First-principles data

r²SCAN+rVV10 run on SiSeS (Ima2, no. 46) finished: energy above the convex hull = 18 meV/atom, energy of cohesion = 4.14 eV atom⁻¹, mass density = 2.91 g/cc; vs experiment: SiSeS (phase not stated): density = 2.67 g/cm³ (orthorhombic, shock-synthesised, X-ray density)
r²SCAN with the gap of HSE06, with independent particles run on VSbO₅ (P2₁/c, no. 14), gap: HSE06, wavelength: 248, period: 100, width: 30, height: 150 finished: real part of the film's complex refractive index at 248 nm = 2.26, k (film, λ = 248 nm) = 1.47
r²SCAN+U run on KTP-type KCr(PO₄)F finished: mean atomic volume = 13.3 Å³/atom; vs experiment: volume = 13.37 Å³/atom (diffraction)
r²SCAN+U run on Ag₂Co₃F₈ (C2/m, no. 12) finished: energy above the convex hull = 62 meV/atom, mass density = 4.98 g/cc
PBEsol run on MoPt₂ (I4/mmm, no. 139) finished: mean atomic volume = 15.0 Å³/atom; vs experiment: MoPt2 (Immm): volume = 14.77 Å³/atom (diffraction)
r²SCAN+rVV10 with HSE06 band edges run on SnGeS3 (P21/c), Sn on Ge's site, in the growth that favours it most (remark: further charges may be stable) finished: formation energy ΔEf with the Fermi level at the center of the bandgap = 0.39 eV
r²SCAN run on HfNbSnC (P-3m1) finished: mean atomic volume = 16.6 Å³/atom
MS1 run on Co₂VSi₂ (I4/mmm, no. 139) finished: electronic density of states near the Fermi level (within about 0.2 eV) = 0.496 states/eV per atom
r²SCAN run on SrYb₂O₄ (Pnma, no. 62) finished: conduction-band effective mass along b = 16 m0, electron m* (∥ a) = 37 m0
r²SCAN+rVV10 run on CdZnSn₂Sb₄ (I4̄, no. 82) finished: electric field gradient Vzz at Cd = -0.54 ×10²¹ V/m², EFG asymmetry parameter η at the Cd site = 0.00, electric field gradient Vzz at Zn = 0.186 ×10²¹ V/m², EFG asymmetry parameter η at the Zn site = 0.00, magnitude of the Zn quadrupole coupling constant = 0.549 MHz, highest Zn NQR frequency = 0.165 MHz
r²SCAN+rVV10 run on amorphous 53.2ZnO–40.4SnO₂–6.4Ga₂O₃ (mol%) (remark: a learned potential made the glass) finished: ρ = 6.10 g/cc
r²SCAN run on Y₂FeC₄ (Ibam, no. 72) finished: square root of the per-axis mean-square displacement (MSD) of Y at 0 K = 0.036 Å, square root of the per-axis mean-square displacement (MSD) of Fe at 0 K = 0.038 Å, square root of the per-axis mean-square displacement (MSD) of C at 0 K = 0.055 Å